{"formula": "ScAl3(111)/Sn(100) stack", "xc": "r²SCAN+rVV10", "ideal work of separation [J/m²]": 1.64, "shortest distance across the interface [Å]": 2.83, "ΔΦ (ScAl3 relative to Sn) [eV]": 0.27}
{"formula": "K2GeSe3", "sg": "P-1", "case": "K vacancy, site 2i at 0.1 0.2 0.12", "xc": "r²SCAN+rVV10 with HSE06 band edges", "remark": "further charges may be stable", "emission FWHM at 300 K for electron capture in charge state 0 [eV]": 0.53}
{"formula": "Ca4SiGeO8", "sg": "Cmmm", "xc": "r²SCAN+rVV10", "remark": "doubtful: it includes the strain energy of another functional's geometry", "formation energy per atom [eV/atom]": -3.04}
{"formula": "pyrochlore Mn2O7Tm2", "xc": "r²SCAN+U", "Tm phonon band center [1/cm]": 127, "Mn phonon band center [1/cm]": 339, "O phonon band center [1/cm]": 467}
{"formula": "La2O5S2Zr2", "sg": "I4/mmm, No. 139", "xc": "DFT-r2SCAN", "B_0 [GPa]": 128}
{"formula": "CrSSe", "sg": "R3m, No. 160", "xc": "r²SCAN+rVV10", "ε_2 at 3 eV excluding the intraband (Drude) term": 8.7, "ε_2 at 5 eV excluding the intraband (Drude) term": 6.9}
{"formula": "S4Tl3V", "sg": "I-43m, No. 217", "xc": "r²SCAN and r²SCAN+rVV10", "remark": "signs depend on the cell's orientation", "Pockels coefficient r41 [pm/V]": -1.54}
{"formula": "Br5CsPbRb2", "sg": "Immm, No. 71", "xc": "r²SCAN+rVV10", "formation energy per atom [eV/atom]": -1.66}
{"formula": "CeO2ScSe", "sg": "P4mm, No. 99", "xc": "r²SCAN shifted to the HSE06 gap", "RI at 589 nm (polarization ⊥ c)": 2.10, "n_c(589 nm)": 2.11}
{"formula": "S4SrY2", "sg": "I-42d, No. 122", "xc": "DFT-r2SCAN", "cell volume per atom [Å³ per atom]": 22.2}
{"formula": "Cd3Hg2Te5", "sg": "Cm", "case": "S substituting for Te (next to 4 Cd), 1 in 15", "xc": "r²SCAN0+SOC", "calculated largest E_g near the Fermi energy [eV]": 1.333, "calculated energy gap between occupied and unoccupied states [eV]": 1.333}
{"formula": "S28Si4SnY12", "sg": "P1, No. 1", "xc": "DFT-r2SCAN", "C24 [GPa]": -0.4, "C25 [GPa]": -0.1, "C26 [GPa]": -0.1, "C34 [GPa]": -3.3, "C35 [GPa]": -0.2, "C36 [GPa]": -2.1}
{"formula": "Fe2NiPt", "sg": "I-4m2, No. 119", "xc": "DFT-r2SCAN", "J_s [T]": 1.68, "degree of spin polarisation at the Fermi energy [%]": -64, "measured": "Fe2NiPt (L1_0, P4/mmm): saturation magnetisation 1.66 T (film on MgO, nominal 25 at.% Ni, SQUID magnetometry)"}
{"formula": "Ca2In8Mg", "sg": "P4/mmm, No. 123", "xc": "DFT-r2SCAN", "5s orbital population per In atom (occupied states)": 1.3, "In 5s-band center vs. E_F (occupied states) [eV]": -5.12, "5p orbital population per In atom (occupied states)": 2.2, "In 5p-band center vs. E_F (occupied states) [eV]": -2.72}
{"formula": "Nb6Mo3Ru", "sg": "P21/m", "xc": "r²SCAN+rVV10", "crystal density [g/cm^3]": 9.47, "ΔE vs. competing phases [meV per atom]": 7, "energy of cohesion [eV/atom]": 6.71, "DOS at the Fermi level [per eV per atom]": 0.60}
{"formula": "K3S6Sc2U", "sg": "C2/m, No. 12", "xc": "DFT-r2SCAN", "nearest-neighbour bond length d(Sc–S) [Å]": 2.64, "nearest-neighbour bond length d(U–S) [Å]": 2.80, "nearest-neighbour bond length d(K–S) [Å]": 3.09}
{"formula": "AgAlCr4S8", "sg": "F-43m, No. 216", "xc": "r²SCAN and PBEsol+U", "remark": "signs depend on the cell's orientation", "piezoelectric strain constant d14 [pC/N]": -2.8}
{"formula": "AmFeO6Sr2", "sg": "Fm-3m, No. 225", "xc": "r²SCAN+U shifted to the HSE06 gap", "refractive index in the long-wavelength limit": 2.28, "ε_∞": 5.21, "refractive index n (λ = 589 nm)": 2.43, "optical absorption edge at 1 μm⁻¹ (direct transitions only) [eV]": 2.90, "calculated absorption threshold measured from the band-gap energy [eV]": 0.50, "optical absorption edge at 10 μm⁻¹ (direct transitions only) [eV]": 3.47}
{"formula": "Ga2SbAs", "sg": "I-42d", "xc": "r²SCAN+rVV10", "electron effective mass in the ab plane [m0]": 0.047, "m_e* along c [m0]": 0.045}
{"formula": "BCRu2", "sg": "P-6m2, No. 187", "case": "2 + 2 superlattice", "xc": "MACE-MPA-0 (machine-learned potential)", "formation energy per atom [eV/atom]": 0.12}
{"formula": "(1110)-oriented Ge5SeTe4 surface", "sg": "I4/mmm, No. 139", "case": "terminated by 0.5 Ge (out of Ge5SeTe4), with Ge5SeTe4 beneath", "xc": "r²SCAN+rVV10", "workfunction [eV]": 4.60}
{"formula": "C6H4S4", "sg": "P21/c, No. 14", "xc": "r²SCAN+rVV10", "m_e* at 15° from the ab-plane normal [m0]": 0.81, "electron m* at 15° relative to the a axis [m0]": 1.3, "electron effective mass along [010] [m0]": 18}
{"formula": "K3O8V3", "sg": "P-3m1, No. 164", "xc": "r²SCAN+U", "electron effective mass in the ab plane [m0]": 49}
{"formula": "monoclinic NaS2Sb", "sg": "C2/c, No. 15", "case": "on the r2SCAN structure", "xc": "HISS", "calculated lowest direct bandgap [eV]": 1.79, "measured": "NaS2Sb (alloy, Fm-3m): smallest direct gap 2.0 eV (film, optical absorption)"}